Simulation summary

Q: What does r2SCAN+U give for CuNi2IrO6 (R3, No. 146)?
A: The first moment of the normalized phonon density of states is 353 cm^-1, the ΘD from the first moment of the phonon DOS is 678 K, the maximum phonon gap is 16 cm^-1, the vibrational zero-point energy is 65.7 meV per atom and the isochoric specific heat capacity (298 K) is 0.411 J/g·K.

Q: What does r2SCAN meta-GGA give for LaCu3Pd4O12 (Im-3, No. 204)?
A: The Cu–O nearest-neighbor distance is 1.92 angstrom, the Pd–O nearest-neighbor distance is 2.03 angstrom and the La–O nearest-neighbor distance is 2.65 angstrom.

Task: estimate the r2SCAN+U+rVV10 result for C6H12CaMnO12 (C2/c).
Answer: single-crystal elastic constant C11 36.7 GPa, single-crystal elastic constant C12 31.8 GPa, single-crystal elastic constant C13 13.8 GPa, single-crystal elastic constant C22 83.1 GPa, single-crystal elastic constant C23 19.5 GPa and single-crystal elastic constant C33 72.5 GPa

Q: What does r2SCAN meta-GGA give for Mo2CrB2 (P4/mbm, No. 127)?
A: The single-crystal elastic constant C11 is 524 GPa, the single-crystal elastic constant C12 is 160 GPa, the single-crystal elastic constant C13 is 176 GPa, the single-crystal elastic constant C33 is 546 GPa, the single-crystal elastic constant C44 is 229 GPa and the single-crystal elastic constant C66 is 186 GPa.

Q: What does r2SCAN meta-GGA give for Ca2NpPuP4 (P2/m, No. 10)?
A: The net spin moment is 0.00 Bohr magnetons per atom.

Task: estimate the HSE06 hybrid DFT result for Sc2I2Cl (C2/m, No. 12).
Answer: calculated lowest direct bandgap 1.37 eV, bandgap calculated with spin–orbit coupling (SOC) 1.02 eV and calculated spin-orbit-corrected direct band-gap energy 1.36 eV

Q: What does SCAN give for L12 MnPt3 (Pm-3m) (+2% biaxial strain in the (111) plane)?
A: The mean atomic volume is 14.8 Å³/atom.
Experimentally, unstrained MnPt3 (Pm-3m) has a volume of 14.83 Å³/atom (diffraction).

Q: What does r2SCAN+rVV10 with HSE06 band edges give for a MgMoN2 (10-10) [P63/mmc]/calcium stannate (010) [Pnma] junction?
A: The valence band offset ΔEv (positive if lower in CaSnO3) is 4.33 eV and the conduction band offset ΔEc (positive if lower in CaSnO3) is 1.40 eV.

Task: estimate the r2SCAN meta-GGA result for Ba3HfRu2O9 (P63/mmc).
Answer: mean net atomic charge of Ba from Bader analysis 1.61 e, mean net atomic charge of Hf from Bader analysis 2.64 e, mean net atomic charge of Ru from Bader analysis 1.74 e and mean net atomic charge of O from Bader analysis -1.22 e

Task: estimate the r2SCAN+rVV10 result for Na3(NO3)(SO4)·H2O (P21/m, No. 11).
Answer: effective electron mass in the a direction 3.5 m0 and me*[010] 13 m0

Task: estimate the r2SCAN meta-GGA result for Co3Ni (Cmmm, No. 65).
Answer: real relative permittivity (n² − k²) at 633 nm -10 and dielectric loss factor ε″ at 633 nm wavelength 19

Q: What does HSE06 hybrid DFT give for Cs2Cu3VF12 (C2/m, No. 12)?
A: The calculated lowest direct bandgap is 3.36 eV.

Task: estimate the PBEsol+DMFT at 600 K with a fixed double counting, paramagnetic result for Hf3TiN2 (Amm2, No. 38).
Answer: PM-state E_gap (DMFT) 0.0 eV, DMFT mass enhancement 1.10, Sommerfeld coefficient γ per formula unit from DMFT 6.9 mJ/(mol K²), DMFT instantaneous local magnetic moment 1.556 μB and long-time local moment from DMFT 0.10 μB

Q: What does r2SCAN meta-GGA give for ZnGaCr4Se8 (F-43m, No. 216)?
A: The average QTAIM atomic volume of Zn is 15.3 Å3, the average QTAIM atomic volume of Ga is 16.2 Å3, the average QTAIM atomic volume of Cr is 10.9 Å3 and the average QTAIM atomic volume of Se is 27.9 Å3.

Task: estimate the r2SCAN meta-GGA result for Ir3Pt (P4/mmm, No. 123).
Answer: electronic DOS at the Fermi energy 1.00 per eV per atom

Q: What does r2SCAN meta-GGA give for ZrTiW (Imma, No. 74)?
A: The electron-phonon resistivity at 300 K is 69.7 micro-ohm cm.

Q: What does r2SCAN meta-GGA give for CaGa2WTe6 (P1, No. 1)?
A: The D_calc is 5.68 g/cm^3, the signed distance to the hull of all other phases (positive above) is 65 meV per atom, the cohesive energy (E_coh) is 3.50 eV per atom and the density of states at the Fermi level is 0.04 per eV per atom.

Q: What does HSE06 hybrid DFT give for strontium sulphide (SrS) (P63/mmc, No. 194)?
A: The calculated smallest direct gap is 3.908 eV.
In experiments on SrS (NaCl type, Fm-3m), the smallest direct gap is 4.83 eV (single crystal, 2 K, direct gap at X point).

Task: estimate the HSE06 with spin–orbit coupling result for CdP2 (I4122).
Answer: undoped electrical conductivity over relaxation time at 900 K 0.0016 ×10¹⁸ per Ω m s

Q: What does PBEsol+DMFT give for nickel monoxide (NiO) (I4/m, No. 87)?
A: The long-time d-shell moment in the paramagnet (maximum over sites) is 1.828 μB and the largest instantaneous d-shell moment m_inst is 1.876 μB.

Task: estimate the r2SCAN meta-GGA result for Rh2Au3Zn4 (P-3m1).
Answer: mean imaginary part of the interband dielectric function from 800 to 2500 nm 32

Q: What does r2SCAN meta-GGA give for YHf2N3 (P-3m1, No. 164)?
A: The Fermi-level DOS projected onto Y 4d orbitals (per eV per Y atom) is 0.36, the Fermi-level DOS projected onto Hf 5d orbitals (per eV per Hf atom) is 0.41 and the Fermi-level DOS projected onto N 2p orbitals (per eV per N atom) is 0.083.

Task: estimate the HSE06 hybrid DFT result for V4Pt (Fmmm, No. 69) (pressure: 12 GPa).
Answer: calculated bandgap 0.00 eV

Task: estimate the PBE0 result for the Cl–Cl complex (ClO–ClO) in alpha-aluminium oxide (R-3c, No. 167).
Answer: pair binding energy for (Cl(O)–Cl(O))^2+ formed from Cl(O)^+ + Cl(O)^+ (positive means attraction) 0.10 eV